{"formula": "ScPtNiGa", "sg": "P63mc", "case": "(10-10) surface, 10.8 Å film", "xc": "GGA-PBEsol", "work function φ [eV]": 3.90}
{"formula": "monoclinic NbAs₂(201̄)/tetragonal Li₂CN₂(100) junction", "xc": "r²SCAN+rVV10", "shortest interfacial contact distance [Å]": 2.18, "interfacial dipole energy [eV]": 1.61}
{"formula": "SrPbCuO2F2", "sg": "Cmcm", "xc": "GGA-PBEsol", "Debye temperature from elastic wave velocities [K]": 329.7}
{"formula": "Na₆H₄IBr", "sg": "C2/m", "xc": "HSE", "calculated band gap [eV]": 3.67}
{"formula": "L12 Pt₃Sn", "xc": "r²SCAN", "minimum Pt–Pt interatomic distance [Å]": 2.85, "nearest-neighbour Pt–Sn distance [Å]": 2.85}
{"formula": "Ca₄Au₃Sb", "sg": "I4/mmm", "xc": "r²SCAN", "bulk modulus [GPa]": 52}
{"formula": "LiBeBO₃", "sg": "P2₁/c", "xc": "PBE0", "calculated minimum direct energy gap [eV]": 9.06, "density ρ [g/cm^3]": 2.54, "formation energy ΔEcp relative to the most competing phases [meV/atom]": 57}
{"formula": "Rb₃K₃PuI₈", "sg": "R3̄m", "xc": "r²SCAN+U", "nearest-neighbour Pu–I distance [Å]": 3.28, "nearest-neighbour K–I distance [Å]": 3.55, "nearest-neighbour Rb–I distance [Å]": 3.67}
{"formula": "MgGaAlTe₃Se", "sg": "P1", "xc": "r²SCAN+SOC", "intrinsic S at 900 K [μV K⁻¹]": -447}
{"formula": "ordered In₀.₅Al₀.₅P", "sg": "P4̄m2", "case": "p-type carriers", "xc": "r²SCAN+SOC", "maximum PF/τ at 300 K [×10¹⁰ W/(m K² s)]": 11, "maximum PF/τ at 600 K [×10¹⁰ W/(m K² s)]": 40, "maximum PF/τ at 900 K [×10¹⁰ W/(m K² s)]": 78}
{"formula": "CdZn3O4", "sg": "Cm", "xc": "SevenNet-0+D3(BJ) (machine-learned potential)", "bulk modulus [GPa]": 128}
{"formula": "perovskite-type YRh3B", "sg": "Pm-3m", "case": "(111) surface", "xc": "r²SCAN", "work function φ [eV]": 4.51}
{"formula": "LuCuSe₂", "sg": "P6₃mc", "xc": "r²SCAN", "average volume per atom [Å³ per atom]": 22.3}
{"formula": "ordered Ta₀.₅Nb₀.₅Mo₆", "sg": "R3̄", "case": "+0.75% (0001) biaxial strain", "xc": "SevenNet-l3i5 (machine-learned potential)", "average volume per atom [Å³ per atom]": 16.2}
{"formula": "LaNbO₄", "sg": "P2/c", "xc": "HSE", "calculated smallest valence-to-conduction band gap at the same k-point [eV]": 5.218, "observed": "LaNbO4 (monoclinic fergusonite, C2/c): band gap = 4.35 eV (powder, UV-vis diffuse reflectance)"}
{"formula": "CrMn₄Ru", "sg": "C2", "xc": "r²SCAN", "mean Bader effective charge QB of Cr [e]": 0.56, "mean Bader effective charge QB of Mn [e]": 0.08, "mean Bader effective charge QB of Ru [e]": -0.89}
{"formula": "(001)-oriented CaPd₂P₂ surface", "sg": "I4/mmm", "case": "outermost layer a half-occupied layer of P, subsurface 2 Pd", "xc": "r²SCAN", "work function φ [eV]": 4.69}
{"formula": "PbGaF₅", "sg": "I4/m", "xc": "r²SCAN", "electron effective mass [m0]": 0.78}
{"formula": "Ca₃Mg₂Ga₄", "sg": "C2/m", "xc": "r²SCAN", "shear modulus [GPa]": 29.4, "tensile modulus [GPa]": 71.7, "ν": 0.22, "density ρ [g/cm^3]": 3.44, "bulk modulus [GPa]": 40.5, "universal anisotropic index": 0.85}
{"formula": "AuRhS₂", "sg": "C2/c", "case": "at a temperature of 600 K", "xc": "r²SCAN", "a-axis κph within one 100 nm crystallite [W/m·K]": 2.6, "single-grain lattice thermal conductivity κl (b axis, 100 nm grain) [W/m·K]": 4.7, "single-grain lattice thermal conductivity κl (c axis, 100 nm grain) [W/m·K]": 4.5}
{"formula": "Pm-3m PdCu3(100) on P63/mmc GaS(0001)", "xc": "r²SCAN+rVV10 with HSE06 band edges", "remark": "this method failed a lab check: a barrier's change between two metals on one substrate", "Ec − EF at the interface [eV]": 0.55, "EF − Ev at the interface [eV]": 1.73}
{"formula": "Sr₂CuZrS₅", "sg": "Cmc2₁", "xc": "r²SCAN", "shear modulus [GPa]": 27.5, "tensile modulus [GPa]": 70.5, "ν": 0.28, "density ρ [g/cm^3]": 4.05, "bulk modulus [GPa]": 52.9, "universal anisotropic index": 0.51}
{"formula": "Pt₂Ni₃", "sg": "R3̄m", "xc": "EAM (force field)", "frequency of the lowest Γ-point optical mode (negative values denote imaginary frequencies) [1/cm]": 46.73}
{"formula": "Sr3Pd4Zn2", "sg": "C2/m", "xc": "r²SCAN", "strontium 4d density of states at the Fermi energy per eV per strontium atom": 0.36, "palladium 4d density of states at the Fermi energy per eV per palladium atom": 0.13, "zinc 3d density of states at the Fermi energy per eV per zinc atom": 0.006}
{"formula": "Ta₂MoSe₆", "sg": "C2/m", "xc": "r²SCAN+rVV10", "electronic density of states at the Fermi level N(EF) [per eV per atom]": 0.29}
{"formula": "TiCu₄As₂P₂", "sg": "R3̄m", "xc": "r²SCAN+rVV10", "average volume per atom [Å³ per atom]": 15.1}
{"formula": "GeSi₂O₆", "sg": "C2/c", "case": "V(O), 8f (0.11, 0.12, 0.55)", "xc": "DD-RSH-CAM", "remark": "further charges may be stable", "(2+/0) thermodynamic transition level above the valence band edge [eV]": 4.33, "(2+/0) thermodynamic transition level below the conduction band edge [eV]": 5.50}
{"formula": "C₂H₆ClN₅", "sg": "P2₁2₁2₁", "xc": "HSE", "calculated band gap [eV]": 5.06}
{"formula": "Zr₄In₃", "sg": "P6/mmm", "xc": "r²SCAN", "ε′(633 nm)": -0.62, "ε″(633 nm)": 23}
{"formula": "IrBr₃", "sg": "C2/m", "case": "at a temperature of 300 K", "xc": "r²SCAN+rVV10", "κph ∥ a [W/m·K]": 9.4, "b-axis lattice thermal conductivity [W/m·K]": 9.1, "c-axis phonon thermal conductivity kph [W/m·K]": 1.9}
{"formula": "CaNi₂Zn₅", "sg": "Immm", "xc": "r²SCAN", "bulk modulus [GPa]": 69}
{"formula": "MgAs₂", "sg": "I4₁22", "case": "Si(As)", "xc": "r²SCAN with HSE06 band edges", "luminescence band width at 300 K for capture of an electron by the defect with charge 0 [eV]": 0.30}